Measured properties

## LiNbO3 (trigonal R3c, R3c, hexagonal axes, 30 atoms per cell, 298 K)
Lab-measured results
volume of the conventional unit cell: 317.9 Å³

## YTaO4 (P2/c, Z = 2, diffraction)
Lab-measured results
volume of the conventional unit cell: 146.7 Å³

## SeO2 (P42/mbc, 24 atoms per cell, 139 K, diffraction)
Lab-measured results
volume of the conventional unit cell: 350 Å³

## LiUF6 (LiSbF6 type, R-3, 24 atoms per cell, hexagonal axes)
Lab-measured results
volume of the conventional unit cell: 342.8 Å³

## Ti2SnC (MAX phase, P63/mmc, Z = 2)
Lab-measured results
volume of the conventional unit cell: 118.2 Å³

## Sm7VSe8O4 (Pbam, 40 atoms per cell, diffraction)
Lab-measured results
volume of the conventional unit cell: 866.9 Å³

## Na15Pb4 (D8_6, I-43d, Z = 4)
Lab-measured results
volume of the conventional unit cell: 2347 Å³

## ScPtSn (Fe2P type, P-62m, 9 atoms per cell)
Lab-measured results
volume of the conventional unit cell: 172.1 Å³

## Cd2GaAgS4 (Pmn21, Z = 2, 293 K, diffraction)
Lab-measured results
volume of the conventional unit cell: 372.9 Å³

## PbTe (rock salt, Fm-3m, Z = 4, 300 K)
Lab-measured results
volume of the conventional unit cell: 267.5 Å³

## CaS (NaCl type, Fm-3m, 8 atoms per cell, 298 K)
Lab-measured results
volume of the conventional unit cell: 183.3 Å³

## RhGe (FeSi type (B20), P213, Z = 4)
Lab-measured results
volume of the conventional unit cell: 114.9 Å³